Simulation summary

## monoclinic ZrRuF8 (space group P2/m, No. 10)
r²SCAN+rVV10 results
V/N: 13.0 Å³ per atom

## half-Heusler MnNiAs
r2SCAN results
abs. cross section per particle volume (small sphere in water, 400–700 nm): 12 μm²/μm³
abs. cross section per particle volume (small sphere in water, 700–1350 nm): 11 μm²/μm³

## Heusler Ru2MnGe
r2SCAN results
largest local spin moment inside an integration sphere: 3.37 μ_B
measured: ordered moment = 3.8 μB (for Mn, neutron diffraction)

## rhombohedral bismuth ferrite
PBEsol+U results
remark: signs depend on the cell's orientation
piezo constant e15: 2.46 C m⁻²
piezo constant e22: 1.25 C m⁻²
piezo constant e31: 2.23 C m⁻²
piezo constant e33: 2.83 C m⁻²
measured: BiFeO3 (R3c): piezoelectric coefficient e31 = -1.3 C/m² (effective thin-film e31,f, (111) film)

## BiS2 (space group C2/m), Br on S's site, site 4i at 0.16 0 0.84, in the growth that favours it most
r²SCAN+rVV10 with HSE06 band edges results
defect formation energy E^f for a mid-gap Fermi level: 0.83 eV

## amorphous Ge36Si17Sb16Te31
r²SCAN+rVV10 results
remark: a learned potential made the glass; its conductivities tend to be high
minimum thermal conductivity κ_min at 300 K from the Cahill model: 0.37 W/m-K
Cahill-Pohl minimum thermal conductivity at high temperature: 0.38 W/m-K
longitudinal elastic wave speed: 3.06 km s⁻¹
v_T: 1.75 km s⁻¹

## monoclinic BiAlSe (space group P2_1/m, No. 11)
r²SCAN+rVV10 results
distance to the convex hull: 52 meV/atom
energy of cohesion: 3.50 eV per atom
mass density: 5.83 g/cm^3
spin-orbit-corrected formation energy per atom: -0.478 eV per atom

## AcCrGeO6 (space group P-31c)
r²SCAN+U results
distance to the convex hull: 83 meV/atom
mass density: 6.45 g/cm^3
spin-orbit-corrected formation energy per atom: -2.438 eV per atom

## triclinic Ni2Co2SeS7 (space group P1, No. 1), double counting: fixed, bands: r2scan, kelvin: 600
r²SCAN+DMFT at 600 K with a fixed double counting results
DMFT magnetic-ion character of the band-edge states (lesser of the two edge values, 0 if there is no gap or a broad band defines it): 0.00 %

## hexagonal BaCdOS (space group P6_3mc, No. 186)
HSE06 results
calculated smallest direct band-gap energy E_g,dir: 3.03 eV
bandgap calculated with spin–orbit coupling (SOC): 3.02 eV

## RhPd5Zn6 (space group Cmmm)
r2SCAN results
elastic stiffness constant C11: 255 GPa
elastic stiffness constant C12: 91.4 GPa
elastic stiffness constant C13: 160 GPa
elastic stiffness constant C22: 254 GPa
elastic stiffness constant C23: 161 GPa
elastic stiffness constant C33: 169 GPa

## Hf3C2N (space group P-3m1), +1.8% shear strain between [0001] and [1-100]
r2SCAN results
remark: without LO-TO splitting
ω_max(Γ): 663 1/cm

## tetragonal Rh6IrAl (space group P4/mmm, No. 123)
r2SCAN results
average net Bader charge per Rh atom: -0.31 e
average net Bader charge per Ir atom: -0.11 e
average net Bader charge per Al atom: 1.97 e

## cubic Yb3InC (space group Pm-3m, No. 221), -1.5% uniaxial strain along [111]
r2SCAN results
mass density: 8.755 g/cm^3
average Poisson strain: 0.447 %

## monoclinic ZnBe2Te3 (space group Cc, No. 9)
r2SCAN results
distance to the convex hull: 10 meV/atom
energy of cohesion: 3.14 eV per atom
mass density: 5.27 g/cm^3
spin-orbit-corrected formation energy per atom: -0.479 eV per atom

## rhombohedral Pt2Cu4Al (space group R3m, No. 160)
r2SCAN results
V/N: 13.2 Å³ per atom